First-principles data

r2SCAN+rVV10 gives Cs2P2S6 [Immm] a highest phonon frequency of 688 cm-1, a highest longitudinal phonon frequency at gamma of 688 cm-1, a mean phonon frequency of 231 cm-1, a Debye temperature of the mean phonon frequency of 442 K, a widest phonon gap of 103 cm-1 and a zero point energy of 42.9 meV/atom.

r2SCAN gives Sc3Ni3Al [Cmcm] a resistivity times mean free path along worst axis of 33.9 ×10⁻¹⁶ Ω m².

r2SCAN gives Ba2PtSiO6 [C2/c] a calculated least direct gap of 2.22 eV.

r2SCAN gives BaAg2F8 [I422] an energy above hull of 18 meV/atom, a cohesive energy of 3.39 eV/atom and a density of 4.32 g/cm³.

r2SCAN gives Cs2PaW3O12 [R-3m] a width of hyperbolic range of 0.01 eV and a mean interband ε2 from 800 to 2500 nm of 0.18.

HSE06 + SOC predicts that p-type transport in SrInTaO5 [C2/c] has a Seebeck coefficient at 300 K (doping 1e+18 per cm³) of 688 μV/K, a Seebeck coefficient at 300 K (doping 1e+19 per cm³) of 490 μV/K, a Seebeck coefficient at 300 K (doping 1e+20 per cm³) of 294 μV/K and a Seebeck coefficient at 300 K (doping 1e+21 per cm³) of 114 μV/K.

r2SCAN predicts that RhPt5Zn4 [P4/mmm] (remark: metallic, and in good metals electrons carry most of the heat) has a bulk over shear modulus of 2.67, a longitudinal sound speed of 4.47 km/s, a transverse sound speed of 2.23 km/s, a mean sound speed of 2.51 km/s, a Debye temperature of 308 K and a minimum lattice thermal conductivity of 0.85 W/(m K).

PBEsol gives KNbO3 [P4mm] a volume of 12.8 Å³/atom. Experimentally, KNbO3 (P4mm) has a volume of 12.98 Å³/atom (diffraction).

r2SCAN predicts that BaAuBSe3 [C2/m] (under 6 GPa pressure) has a lowest optical phonon at the zone centre (negative if imaginary) of 25.35 cm⁻¹.

r2SCAN+rVV10 predicts that C5H12Cl2N4OZn [P-1] has a calculated least direct gap of 4.80 eV.

r2SCAN gives NaMn2PtAs [P4/nmm] a shear modulus of 33 GPa and a Young's modulus of 82 GPa.

SevenNet-0 (machine-learned potential) predicts that an In substitutional on Al (site 2 of 4) in Al4HfZr2C6 [R3m] (1 out of 16) has a substitution energy of 2.10 eV.

r2SCAN+rVV10 predicts that MgCd2Se2S [Cmc2_1] has a vibrational free energy (50 K) of 29 meV/atom, a vibrational free energy (100 K) of 24 meV/atom, a vibrational free energy (200 K) of 1 meV/atom, a vibrational free energy (298 K) of -32 meV/atom, a vibrational free energy (600 K) of -178 meV/atom and a vibrational free energy (1000 K) of -430 meV/atom.

r2SCAN+rVV10 predicts that Tl2PdCl6 [Fm-3m] has a rms displacement along one axis at 0 K (Tl) of 0.048 Å, a rms displacement along one axis at 0 K (Pd) of 0.038 Å and a rms displacement along one axis at 0 K (Cl) of 0.063 Å.

LDA+SOC predicts that In4Sb3Bi [P-43m] (+4.5% (001) biaxial strain) has a lowest optical phonon at the zone centre (negative if imaginary) of 31.19 cm⁻¹.

r2SCAN predicts that VCoRuIr [Pmmm] (remark: metallic, and in good metals electrons carry most of the heat) has a bulk over shear modulus of 1.88, a longitudinal sound speed of 5.96 km/s, a transverse sound speed of 3.32 km/s, a mean sound speed of 3.70 km/s, a Debye temperature of 471 K and a minimum lattice thermal conductivity of 1.3 W/(m K).